First-principles data

* cubic IrZn$_4$ [Im-3m, cubic]: r2SCAN permittivity at 633 nm (ε1) 7.4, permittivity at 633 nm (ε2) 12
* orthorhombic MgCd$_2$Se$_2$S [Cmc2$_1$, orthorhombic], missing cadmium atom: HSE06 (remark: further charges may be stable) transition level above valence band (+2/0) 0.86 eV, transition level below conduction band (+2/0) 1.60 eV, transition level above valence band (0/-2) 1.13 eV, transition level below conduction band (0/-2) 1.33 eV
* monoclinic CH$_6$N$_4$O$_4$ [P2$_1$/c, monoclinic], at 8 GPa: HSE06+D3 calculated band gap 3.1 eV
* orthorhombic MgIn$_4$ON$_4$(110) surface [Cmc2$_1$, orthorhombic]: r2SCAN+rVV10 surface energy 1.6 J/m2
* orthorhombic Nb$_2$C [Pbcn, orthorhombic]: r2SCAN colour CIELAB (L*) 77, colour CIELAB (a*) -1, colour CIELAB (b*) 0.00, colour CIELAB (C*) 1
* orthorhombic HfTaNbC$_3$ [Imm2, orthorhombic], -1% uniaxial strain along [100]: SevenNet-0 (machine-learned potential) volume 12 Å³/atom
* monoclinic ordered Bi$_2$Te$_{2.5}$S$_{0.5}$ [Cm, monoclinic], at 300 K: r2SCAN+rVV10 cubic forces at classical thermal displacements percent of harmonic 21, four phonon percent of heat carrying phonons scattering 9, tunnelling percent of conductivity 12
* trigonal Sr$_9$Lu$_3$ScGa$_2$O$_{18}$ [P-3, trigonal]: PBEsol ΔSCF, scaled to measurement estimated energy of Ce³⁺'s lowest 4f-5d absorption 2.05 eV